compound & symmetry & system & method & volume [Å³/atom] & lab value \\
\hline
HfZr2N4 & Cmcm & - & r²SCAN & 12.2 & - \\
Cu2 Hg1 Pb1 S4 & I$\bar{4}$2m & - & optB86b-vdW & 22.4 & - \\
Al1 Hg1 In1 Se2 Te2 & P1 & - & r2SCAN+rVV10 & 30.2 & - \\
S3 Sn2 & C2/m & - & rVV10 & 24.0 & S3 Sn2 (Pnma): volume 23.34 Å³/atom (diffraction) \\
Ge2 In3 Rh1 Sc3 & P$\bar{6}$2m & - & r²SCAN & 19.8 & - \\
S1 Si1 Zr1 & P4/nmm & - & r²SCAN & 17.1 & volume 16.86 Å³/atom (diffraction) \\
Ag3Zn2Al2 & P-1 & - & r²SCAN & 15.9 & - \\
Rh4Sn3Te & Pm & - & r²SCAN & 18.6 & - \\
As1 In4 Se3 & I4/mmm & - & r2SCAN+rVV10 & 24.0 & - \\
Ge1 Mn1 & P6/mmm & treated as non-magnetic & r²SCAN & 14.1 & - \\
Ba1 F1 Sb1 Zn1 & P4/nmm & - & r²SCAN & 24.2 & volume 24.08 Å³/atom (293 K, diffraction) \\
Bi3 Ge1 Mo1 O12 V1 & P1 & - & r²SCAN & 13.4 & - \\
C$_{31}$H$_{32}$BrN$_3$O$_3$ & P1 & - & r2SCAN+rVV10 & 9.3 & - \\
As1 Ir2 O8 P1 & Imm2 & - & r²SCAN & 9.8 & - \\
Cu1 In1 Pd1 Sc1 & F$\bar{4}$3m & - & r²SCAN & 16.9 & - \\
Br1 Sb1 Se1 & P$\bar{3}$m1 & - & r2SCAN+D4 & 30.3 & - \\
Na6 P4 W1 & P6$_3$mc & - & r²SCAN & 23.4 & - \\
In1 O1 Sc3 & Pm$\bar{3}$m & - & vdW-DF3-opt2 & 17.1 & - \\
Al3 Ni2 & I4/mmm & - & GGA-PBEsol & 12.5 & - \\
La1 Sb3 Sn1 & Pbcm & - & r2SCAN+rVV10 & 29.4 & - \\
Pd4AuCuSn4 & Pm & - & MACE-MPA-0 (machine-learned potential) & 19.5 & - \\
Ba3 Ge4 Mg4 & Immm & - & r²SCAN & 26.5 & - \\
Hg2 Se3 Te2 Zn3 & Cm & - & r²SCAN & 27.5 & - \\
N1 Ni3 Sn1 & Pm$\bar{3}$m & biaxially strained by +3% in the (111) plane & LAK & 12.4 & - \\